Task: estimate the r²SCAN result for ScAuSi [Pnma].
Answer: heat of formation -0.79 eV per atom

Q: What does CHGNet 0.3.0 (machine-learned potential) give for MnRh [Pm-3m]?
A: The volume per atom is 14.0 Å³/atom.
Measurements on it find a volume of 14.20 Å³/atom (diffraction).

Task: estimate the vdW-DF3-opt1 result for BeCdSSe [Pmm2].
Answer: hole eff. mass (directional harmonic avg.) 0.350 m₀

Q: What does GW (G0W0@r²SCAN) give for ZnIn2Te4 [I-4]?
A: The calculated lowest direct bandgap is 1.94 eV, the quasiparticle renormalization factor Z at the VBM is 0.77, the quasiparticle weight at the conduction band minimum is 0.79, the calculated SOC-corrected band gap is 1.67 eV and the calculated lowest direct bandgap including spin-orbit interaction is 1.67 eV.
Measurements on ZnIn2Te4 (I-4) find a smallest direct gap of 1.87 eV (reflectivity) and a band gap of 1.4 eV (indirect, photoconductivity).

Task: estimate the r²SCAN+rVV10 result for SnP2S6 [R3].
Answer: volume per atom 22.6 Å³/atom

Q: What does PBEsol give for Sc2Zr9MoN12 [C2/m]?
A: The volume per atom is 11.5 Å³/atom.

Q: What does PBEsol give for NaLi2MoF6 [R-3] (uniaxial strain ∥ [0001]: +1.5%) (remark: without LO-TO splitting)?
A: The highest phonon wavenumber at q = 0 (without LO–TO splitting) is 524 cm⁻¹.

Q: What does r²SCAN give for Ti2Rh3Ir3 [Pmmm]?
A: The 3d-projected local density of states at the Fermi level per eV per titanium atom is 0.50, the 4d-projected local density of states at the Fermi level per eV per rhodium atom is 0.58 and the 5d-projected local density of states at the Fermi level per eV per iridium atom is 0.65.

Q: What does r²SCAN give for EuI3O9 [P21/c]?
A: The hole effective mass at 14° from the a axis is 2.9 m₀, the effective mass of holes in the b direction is 6.5 m₀ and the hole effective mass mh* at 14° from the (001) normal is 8.4 m₀.

Task: estimate the r²SCAN+rVV10 result for Fr2USe3 [Cmcm].
Answer: magnetic moment 0.00 μ_B/atom

Q: What does PBEsol give for zinc orthostannate(110) [Cmmm] (14.4 Å slab)?
A: The surface energy σ is 0.47 J/m2.

Task: estimate the r²SCAN+rVV10 result for C12H24MnN10O8 [P-1].
Answer: electron effective mass mn* (density of states) 4.4 m₀, Nc at 300 K 2.3e+20 per cm³, energy separation to the next conduction band of the same spin 0.22 eV, E_CBM(opposite spin) − E_CBM 0.05 eV, density-of-states mass md* for holes 15 m₀ and valence band effective density of states Nv at 300 K 1.5e+21 per cm³